According to r²SCAN, NiScSn in P-62m has an electronic density of states N(E$_F$) with SO coupling of 0.29 per eV per atom.
According to r²SCAN, C$_3$Sc$_3$Si in Cmcm has a volume of 13.3 Å^3/atom.
According to r2SCAN, from the optical spectrum, Al$_4$Ca in I4/mmm has an ω$_p$,intra of 4.64 eV.
At the r2SCAN+rVV10 with HSE06 band edges level, the sodium bromide (100)/thallium(I) oxide (0001) heterojunction shows a band offset VBM(NaBr) − VBM(Tl$_2$O) of -1.82 eV and a band offset CBM(NaBr) − CBM(Tl$_2$O) of 2.55 eV.
At the PBEsol level, Fe9Al2Ga in C2/m (Immm order) shows an average DOS within approximately ±0.4 eV of the Fermi level of 1.029 states/eV per atom, a spin polarisation of the electronic states near the Fermi level of -20.28 % and a largest on-site spin moment of 2.377 μB.
According to r2SCAN+rVV10, pentatitanium trisilicide (10-10) grown on nickel monosilicide (111) has a work per unit area to separate the interface into two free surfaces of 4.46 J/m^2, a shortest distance across the interface of 2.21 Å and a contact potential across the interface of -0.841 eV.
At the r2SCAN+rVV10 level, C$_{10}$H$_{10}$Cd$_2$N$_4$O$_{10}$ in P2$_1$/c shows a volume of 9.7 Å^3/atom. Measurements on it find a volume of 10.64 Å³/atom (296 K, diffraction).
According to r2SCAN+rVV10, AsCdK in P4/nmm has a bulk modulus K of 33 GPa.
According to r²SCAN, BaCa$_2$Cl$_6$ in P-31m has a bulk modulus K of 26 GPa.
At the r2SCAN+rVV10 level, Mn$_3$PS$_8$ in R-3m (at a temperature of 300 K) shows a 50% thermal conductivity accumulation frequency of 85 cm^-1 and a 90% thermal conductivity accumulation frequency of 189 cm^-1.
According to r²SCAN, the (110) surface of LaRh$_4$Sr in F-43m (half a layer of Rh termination above SrLaRh$_2$) has a γ$_{surf}$ of 1.50 J/m^2.
At the r2SCAN+rVV10 level, F$_8$HfSn$_2$ in C2/m shows an electron effective mass along a direction 22° from [001] of 0.48 m0, an effective electron mass at 4° to the [101] direction of 2.8 m0 and an effective electron mass in the b direction of 7.1 m0.
According to r2SCAN+rVV10, BiCl$_6$Sb in P1 has an average volume of bismuth atoms by Bader partitioning of 21.9 Å3, an average volume of antimony atoms by Bader partitioning of 21.5 Å3 and an average volume of chlorine atoms by Bader partitioning of 31.2 Å3.
According to r2SCAN+U+rVV10, Hg3MnBr8 in R-3m has a largest on-site spin moment (sphere-integrated) of 4.58 μB.
According to r2SCAN+rVV10 with HSE06 band edges, Pm-3m SrTiO3(110) on P63/mmc LiO(11-20) has a band offset VBM(SrTiO$_3$) − VBM(LiO) of 0.15 eV and a band offset CBM(SrTiO$_3$) − CBM(LiO) of -0.88 eV.
According to r²SCAN, lithium arsenide (Li$_3$As) in P6$_3$/mmc (at a temperature of 300 K) has an a-axis κ$_{ph}$ within one 100 nm crystallite of 2.8 W/m·K, a κ$_L$ along b in a single 100 nm grain of 2.8 W/m·K and a lattice thermal conductivity along the c axis within a single 100 nm grain of 2.6 W/m·K.
At the r²SCAN level, HgSe$_3$TeZn$_3$ in Pm shows an electron band mass of 0.09 m0.
At the r2SCAN+rVV10 level, Ge$_9$Se$_{91}$ glass (remark: a learned potential made the glass) shows an average Z*(Ge) of 2.38 e and an average Z*(Se) of -0.24 e.
According to r2SCAN+rVV10, As$_2$Ba$_2$Mg in P2$_1$/c has an E_above_hull of 0.0 meV/atom, a cohesive energy per atom of 3.75 eV/atom and a crystal density of 4.70 g/cm³.
At the r²SCAN level, As$_4$La$_8$SSe$_3$ in R-3m shows a maximum phonon energy of 25 meV.
According to r²SCAN, CaN$_{10}$Si$_7$ in Pc (remark: signs depend on the cell's orientation) has a SHG coefficient d$_{31}$ of -1.09 pm/V, a SHG coefficient d$_{11}$ of -0.99 pm/V, a SHG coefficient d$_{12}$ of 0.77 pm/V, a SHG coefficient d$_{32}$ of 0.27 pm/V, a SHG coefficient d$_{13}$ of -0.25 pm/V and a SHG coefficient d$_{33}$ of -0.15 pm/V.
At the r2SCAN+rVV10 with HSE06 band edges level, the V$_{Se}$ defect in calcium selenogallate (CaGa$_2$Se$_4$) in I422 (at the allowed chemical potentials that minimize its formation energy) (remark: further charges may be stable) shows a defect formation enthalpy with the Fermi energy at midgap of 1.92 eV.
According to PET-OMat-S (machine-learned potential), Li2ThBi2 in P-3m1 has a bulk modulus K of 35 GPa.
According to r2SCAN+D4, the (001) surface of AlCY in Cmcm has a γ$_{surf}$ of 1.39 J/m^2.